Simulation summary

formula, symmetry, method, result, experiment
thallium hexachlorohafnate, Fm-3m, DFT-HSE06, computed smallest direct gap 5.25 eV, -
lithium cesium tungstate, I-4, DFT-HSE06, computed smallest direct gap 6.30 eV, -
Hg3BO3, R-3, DFT-HSE06, computed smallest direct gap 2.82 eV, -
zircon-type calcium chromate(VI), -, DFT-HSE06, computed smallest direct gap 3.84 eV; D_calc 3.14 g/cm^3, density 3.14 g/cm³ (chromatite)
fluorite uranous oxide, -, DFT-HSE06, computed smallest direct gap 2.44 eV; D_calc 11.03 g/cm^3, "band gap 2.1 eV, density 10.96 g/cm³ (fcc, crystal density)"
hafnium tungstate, P-3m1, r²SCANh, computed smallest direct gap 5.18 eV; computed energy gap including spin-orbit interaction 4.98 eV; D_calc 6.14 g/cm^3; signed distance to the hull of all other phases (positive above) 44 meV per atom, -
BiSI, Pmmn, DFT-HSE06, computed smallest direct gap 1.99 eV, BiSI (Pnma): smallest direct gap 1.63 eV (room-temperature photoluminescence peak)
Pd2SeS3, Cc, DFT-HSE06, computed smallest direct gap 2.08 eV, -
KTeO3, Fm-3m, DFT-HSE06, computed smallest direct gap 2.06 eV, -
lithium metaarsenate, Pnma, r²SCANh, computed smallest direct gap 4.31 eV; D_calc 4.83 g/cm^3, "LiAsO3 (C2/c): density 3.66 g/cm³ (single crystal, pycnometry)"
TaReTe4, Pmma, DFT-HSE06, computed smallest direct gap 1.06 eV, -
HS2O3Cl3, P1, r²SCAN+D4, computed smallest direct gap 2.79 eV, -
α-beryllium dichloride, -, DFT-r2SCAN, computed smallest direct gap 7.49 eV, -
MgTi2SnO6, P-3, DFT-HSE06, computed smallest direct gap 3.16 eV, -
AgSbI4, C2/c, DFT-HSE06, computed smallest direct gap 2.60 eV, -
RbPaSe3, R-3m, DFT-HSE06, computed smallest direct gap 1.51 eV, -
TlBiO2I, P4/mmm, DFT-HSE06, computed smallest direct gap 2.66 eV, -
K2Al2As2O7, R-3m, DFT-HSE06, computed smallest direct gap 5.84 eV, -
RbZn4P3, P4/mmm, r²SCANh, computed smallest direct gap 1.00 eV; D_calc 4.42 g/cm^3, -
CdAsO2Cl, P1, HSE06+D3, computed smallest direct gap 4.68 eV; D_calc 4.79 g/cm^3; signed distance to the hull of all other phases (positive above) 7 meV per atom, -
bismuth indate, R3c, DFT-HSE06, computed smallest direct gap 4.43 eV, -
copper monoiodide-V, -, DFT-HSE06, computed smallest direct gap 2.92 eV, CuI (F-43m): band gap 3.12 eV
Na2ZnSiSe4, I-4, DFT-HSE06, computed smallest direct gap 3.26 eV, -
ferric antimonate, I4_1md, DFT-HSE06, computed smallest direct gap 3.06 eV, -